Calculated properties

[DFT (r2SCAN)] Sc-Hf-Mo compound ScHfMo4 in F-43m, No. 216: cell volume per atom = 18.0 A^3/atom
[DFT (r2SCAN)] Cu-Ag-Zn-Al compound CuAgZnAl in P4mm, No. 99: cell volume per atom = 14.2 A^3/atom
[r2SCAN+D3(BJ)] ordered Ta0.5Nb0.5Te2 in P3m1, No. 156, superlattice with a 4 + 4 repeat: cell volume per atom = 26.8 A^3/atom
[DFT (r2SCAN)] sodium silver platinum fluoride NaAgPtF6 in P-31c, No. 163: cell volume per atom = 14.7 A^3/atom
[DFT (r2SCAN)] Sc3RhIr2 in P4/mmm: cell volume per atom = 16.6 A^3/atom
[B3LYP] C15 LaPt2: cell volume per atom = 20.9 A^3/atom; vs expt.: volume = 19.58 Å³/atom (diffraction)
[PET-MAD-S 1.6 (machine-learned potential)] Pb2SnS2Te in I4/mmm, No. 139: cell volume per atom = 28.6 A^3/atom
[DFT (r2SCAN)] In5GaP4Sb2 in Cm, No. 8: cell volume per atom = 27.6 A^3/atom
[r2SCAN+rVV10] lead titanium oxide PbTiO3 in C2/m, No. 12: cell volume per atom = 13.7 A^3/atom; vs expt.: PbTiO3 (P4mm): volume = 12.67 Å³/atom (158 K, diffraction)
[r2SCAN+rVV10] cesium palladium sulfide Cs2Pd3S4 in Fmmm, No. 69: cell volume per atom = 25.9 A^3/atom; vs expt.: Cs2Pd3S4 (C2/m): volume = 25.94 Å³/atom (diffraction)
[DFT (r2SCAN)] Ti-In compound Ti2In in Cmcm, No. 63: cell volume per atom = 18.7 A^3/atom
[DFT (r2SCAN)] Ca3NiN2O in P4/mmm, No. 123 (remark: not the ground state): cell volume per atom = 14.9 A^3/atom
[CHGNet 0.3.0 (machine-learned potential)] CoSn2 in I4/mcm, -1.5% uniaxial strain along [110]: cell volume per atom = 18.8 A^3/atom; vs expt.: unstrained CoSn2 (I4/mcm): volume = 18.42 Å³/atom (diffraction)
[DFT (r2SCAN)] Ag2HgSiS4 in I-42m, No. 121: cell volume per atom = 22.4 A^3/atom
[DFT (r2SCAN)] Ir-Pt-Al compound IrPt2Al2 in P-3m1, No. 164, under 10 GPa pressure: cell volume per atom = 14.5 A^3/atom
[r2SCAN+rVV10] ordered Sc0.5Ga0.5N in R-3m, No. 166, -2% axial strain in the [0001] direction: cell volume per atom = 10.2 A^3/atom
[DFT (r2SCAN)] Nb-Ru-Sn compound Nb12RuSn3 in Pmmm, No. 47: cell volume per atom = 18.2 A^3/atom
[DFT (r2SCAN)] K2NiF4-type Sr2MoO4: cell volume per atom = 14.1 A^3/atom
[HISS+SOC] BaCaIrAgN in Imma, No. 74, +1% (001) biaxial strain: cell volume per atom = 22.8 A^3/atom
[DFT (r2SCAN)] Mg-Ni-Sn compound MgNi2Sn4 in R-3m, No. 166: cell volume per atom = 20.5 A^3/atom
[DFT (r2SCAN)] zirconium iron silicide Zr4Fe4Si7 in I4/mmm, No. 139: cell volume per atom = 14.3 A^3/atom; vs expt.: volume = 14.46 Å³/atom (diffraction)
[PET-OMAD-S+D3(BJ) (machine-learned potential)] magnesium lanthanum tin oxide MgLa2SnO6 in R-3, No. 148, +0.8% axial strain in the [0001] direction: cell volume per atom = 12.8 A^3/atom
[r2SCAN+rVV10] C7H10S2 in Fdd2, No. 43: cell volume per atom = 9.4 A^3/atom
[DFT (r2SCAN)] CaY3 in R-3m: cell volume per atom = 35.8 A^3/atom